Formula  Space group  Case  Method  Remark  Result  observed
Y₃Co₂Pt intermetallic  P4/mmm, No. 123  -  r²SCAN+SOC  -  magnetization due to electron spin 0.11 T  -
scandium germanide ScGe₂  Cmcm, No. 63  -  DFT-LDA  -  formation energy -0.7 eV per atom  -
Ti3Au  P4/mmm  on the lattice of Zr3Au  OFR2  -  electronic DOS in a window of about ±0.2 eV centered on the Fermi energy 1.347 states/eV per atom; mean Fermi speed 1.678 10⁵ m/s  -
orthorhombic Ru₂Ge₃  -  300 K  r2SCAN meta-GGA  -  single-grain lattice thermal conductivity κ_l (a axis, 100 nm grain) 1.9 W/m-K; single-grain lattice thermal conductivity κ_l (b axis, 100 nm grain) 1.9 W/m-K; lattice thermal conductivity along the c axis within a single 100 nm grain 2.4 W/m-K  -
magnesium lanthanum copper phosphide MgLaCu₂P₂  P3̄m1, No. 164  -  PET-OMat-S (machine-learned potential)  -  lowest optical phonon frequency at Γ (imaginary shown as negative) 107.8 cm-1  -
Mn₂PS₆  P3̄1m, No. 162  300 K  r²SCAN+rVV10  -  cubic force at classical thermal amplitudes (% of harmonic) 15; four-phonon percentage of the total scattering rate of heat-carrying phonons 6; percentage contribution of tunneling to thermal conductivity 1  -
sodium aluminum bromide NaAlBr₄  Pnma, No. 62  -  r²SCAN+rVV10 shifted to the HSE06 gap  -  RI (long-wavelength limit) 1.73; electronic contribution to the dielectric constant 2.98; refractive index at a wavelength of 589 nm 1.76; optical birefringence (λ → ∞) 0.008; refractive-index anisotropy at 589 nm 0.008; V_d 37  -
CH₅NO₂  Pc, No. 7  -  r²SCAN+D3(BJ)  doubtful  a 3.613 angstrom  a = 3.775, b = 4.674, c = 9.095 Å (single crystal, 200 K, single-crystal X-ray diffraction, on the paper's own axes)
cerium zirconium sulfide Ce₂ZrS₅  Pnma, No. 62  -  HSE06 hybrid DFT  -  calculated smallest direct gap 1.72 eV  -
PmScS3  Pnma  -  r2SCAN meta-GGA  -  conduction-band effective mass 2.00 m₀  -
calcium manganese iron carbide CaMnFeC₂  I4̄m2, No. 119  -  r2SCAN meta-GGA  -  unscreened plasma energy of the conduction electrons 3.75 eV; lowest principal unscreened plasma frequency 2.77 eV; energy of the lowest-lying plasmon 12.16 eV; fraction of incident sunlight absorbed by an opaque specimen 54 %; fraction of daylight transmitted by a 10-nm-thick film 43 %; width of the hyperbolic region 0.00 eV  -
C₂H₄N₃O₄PZn  Pca2₁, No. 29  -  r²SCAN+rVV10  -  nearest-neighbour O–H distance 1.01 angstrom; nearest-neighbour N–H distance 1.03 angstrom; nearest-neighbour C–H distance 1.08 angstrom; nearest-neighbour C–N distance 1.31 angstrom; nearest-neighbour P–O distance 1.51 angstrom; nearest-neighbour Zn–O distance 1.92 angstrom  -
cesium rubidium potassium bromide Cs₄RbK₃Br₈  R3̄m, No. 166  -  r²SCAN+rVV10  -  mean Bader charge on cesium atoms 0.83 e; mean Bader charge on rubidium atoms 0.83 e; mean Bader charge on potassium atoms 0.85 e; mean Bader charge on bromine atoms -0.84 e  -
Zr₂Hf₂SSe₇  P3m1, No. 156  -  r²SCAN+rVV10  doubtful: it includes the strain energy of another functional's geometry  formation energy -1.6 eV per atom  -
C₁₄H₂₄Si₂  C2/m, No. 12  at p = 0.5 GPa  HSE06+BSE  -  exciton binding energy (lowest direct state) 2.367 eV; real part of the complex refractive index at 589 nm with excitonic effects 1.772  -
YNbPt₂Sn₂ intermetallic  Pmn2₁, No. 31  negative charge carriers (e⁻)  r²SCAN+SOC  The undoped crystal's own electrons and holes change the coefficient by 10 μV/K or more up to 10¹⁸ per cm³ at 600 K and up to 10¹⁹ at 900 K, and the second set's often at heavier doping and lower temperature too. Those values hang on the gap, and on giving electrons and holes the same relaxation time. HSE06 gives these bands a gap of 0.93 eV  thermoelectric power (TEP) at room temperature with doping of 1e+18 per cubic centimetre -536 μV/K; thermoelectric power (TEP) at room temperature with doping of 1e+19 per cubic centimetre -340 μV/K; thermoelectric power (TEP) at room temperature with doping of 1e+20 per cubic centimetre -161 μV/K; thermoelectric power (TEP) at room temperature with doping of 1e+21 per cubic centimetre -46 μV/K  -
monoclinic HfO₂  -  Ti_Hf–V_Hf complex  PBE0  the host may rearrange around Ti_Hf–v_Hf(-1); the host may rearrange around Ti_Hf–v_Hf(-2); Ti_Hf–v_Hf can rearrange into a lower defect  E(−/2−) - E_VBM 2.35 eV  -
ScAg5  P-62m  -  r2SCAN meta-GGA  metallic, and in good metals electrons carry most of the heat  electronic part of the thermal conductivity at room temperature derived from the electrical resistivity via the W–F law 45 W/m-K; K/G 3.28; longitudinal elastic wave velocity (v_l) 3.93 km/s; transverse sound velocity 1.83 km/s; Debye-averaged speed of sound 2.06 km/s; θ_Debye 235 K; lower limit of lattice thermal conductivity 0.62 W/m-K  -
chromium rhodium sulfide Cr₃RhS₆  R3̄, No. 148  -  r2SCAN meta-GGA  -  atomic volume 17 Å^3/atom  -
C₂₀H₂₀Br₂CuN₄O₄  P1̄, No. 2  -  HSE06 hybrid DFT  -  largest sphere-integrated Cu moment magnitude 0.66 Bohr magnetons  -
Ti₅Zr₃PN₇  P1, No. 1  dopants on nearby sites  r2SCAN meta-GGA  doubtful: the reference from which the result counts may be unsound  E_int of the pair (< 0 for attraction) -0.569 eV  -
calcium platinum hydride CaPtH₃  C2/c, No. 15  -  r²SCAN+SOC  -  band gap E_g including spin-orbit coupling (r2SCAN) 1.51 eV  -
Mo₄Mn₅CrCo₂ intermetallic  C2/m, No. 12  -  HSE06 hybrid DFT  -  atomic volume 12 Å^3/atom  -
MgAg₂GeS₄  Pmn2₁, No. 31  -  r2SCAN meta-GGA  -  V_zz at the Ag nucleus 4.32 ×10²¹ V/m²; η_Q(Ag) 0.96; V_zz at the Mg nucleus 0.45 ×10²¹ V/m²; η_Q(Mg) 0.12; magnitude of the Mg quadrupole coupling constant 2.18 MHz; highest-frequency Mg NQR line 0.651 MHz  -
Heusler SnPd₂Dy  -  -  r2SCAN meta-GGA  -  interband imaginary permittivity ε″ at 0.5 eV 43; interband imaginary permittivity ε″ at 0.75 eV 37; interband imaginary permittivity ε″ at 1 eV 22; interband imaginary permittivity ε″ at 1.25 eV 31; interband imaginary permittivity ε″ at 1.5 eV 24; interband imaginary permittivity ε″ at 2 eV 12  -
TlSe-type InGaTe2  I4/mcm  -  HSE06 hybrid DFT  -  calculated smallest direct gap 0.23 eV; calculated E_g^SOC 0.20 eV  -
calcium iron boride CaFe₂B₂  I4/mmm, No. 139  -  SOGGA11  -  magnetic moment 0.0 μB/atom  -
Sc₂TeSe₂  Immm, No. 71  -  a model fitted to full electron-phonon transport (PBEsol, on bands fitted to HSE06's, with spin-orbit coupling)  -  p-type PF_max (averaged over directions, model fitted to full electron-phonon matrix elements) 5.1 μW/(cm K²)  -
Y6FeBi2  P-62m  (11-20) surface  r2SCAN meta-GGA  -  H adsorption energy (r2SCAN) -1.26 eV; CH₃ adsorption energy (r2SCAN) -0.53 eV; r2SCAN adsorption energy of H relative to that of CH₃ -0.72 eV  -
LiNbO3-type ZnSnO3  R3c  holes  PBEsol on HSE06 bands+SOC  At their thermal speed the carriers would travel less than 0.5 nm between collisions, so transport in bands, which the calculation assumes, doesn't hold  300 K charge-carrier drift mobility parallel to the a-axis 2.8 cm²/(V s); drift mobility μ_c along c at room temperature 1.8 cm²/(V s)  -
dhcp Pd  -  +1.6% [112̄0] uniaxial strain, lateral dimensions fixed  vdW-DF-cx  -  electronic DOS in a window of about ±0.2 eV centered on the Fermi energy 2.211 states/eV per atom; mean Fermi speed 2.309 10⁵ m/s; strain-induced change in total energy 2.941 meV atom⁻¹; uniaxial tensile stress (negative in compression) 3.870 GPa  -
BaCoP₂O₈  C2/m, No. 12  Ba–Co antisite pair, charge: 0  r²SCAN+U  -  formation energy of a close antisite pair 6.02 eV  -